rhombohedral Ni₉Mg₂Gd [R3̄m] by r²SCAN -> calculated density 7.78 g/cc, energy relative to competing phases -3 meV atom⁻¹, atomisation energy per atom 4.33 eV atom⁻¹, DOS at the Fermi level 0.67 per eV per atom
tetragonal Al₅In₂As₇ [I4̄m2] by HSE -> calculated band gap 1.9 eV
monoclinic NbLaBa₂O₆ [C2/m], (010) plane strained biaxially by -2.4% by AM05 -> hole eff. mass (directional harmonic avg.) 1.512 m_0
orthorhombic FeMgCsSe₂S [Cmcm] by r2SCAN+rVV10 -> V/N 26 Å3/atom
monoclinic Pd₃Sr₆P₅ [Cm] by r²SCAN -> middle plasma frequency divided by the lowest 8.1
double perovskite ReSr₂LiO₆ [Fm3̄m] by r²SCAN -> calculated density 6.38 g/cc, energy relative to competing phases 6 meV atom⁻¹, atomisation energy per atom 5.55 eV atom⁻¹
hexagonal VPdS₂ [P6₃/mmc] by r2SCAN, for the best-conducting or the mean polarisation -> ħω_p of the lowest plasmon (most conductive polarisation or polarisation average) 7.57 eV
tr3-calcium disilicide by PET-OMAD-S (machine-learned potential) -> ΔEf -0.4 eV atom⁻¹ [experiment: CaSi2 (C12, R-3m): formation enthalpy -151 kJ/mol (298 K)]
ReB2 [R-3m] by GGA-PBEsol -> V/N 9 Å3/atom [experiment: ReB2 (P63/mmc): volume 9.08 Å³/atom (diffraction)]
cubic cadmium selenide [Fm3̄m] by GGA-PBE -> Fermi velocity averaged over the Fermi surface 4.096 10⁵ m/s, energy difference ΔE with respect to the wurtzite phase 150.1 meV atom⁻¹
La2YbTh2 [R-3m] by phonons alone in PBEsol, at 300 K -> 300 K mean free path of conduction electrons 3.5 nm
rhombohedral TiMg₂GeO₆ [R3], neutral Ge_{Ti} center, 40-site supercell, all Δμ = 0 relative to the elemental phases by GGA-PBEsol -> formation energy E_f 3.8 eV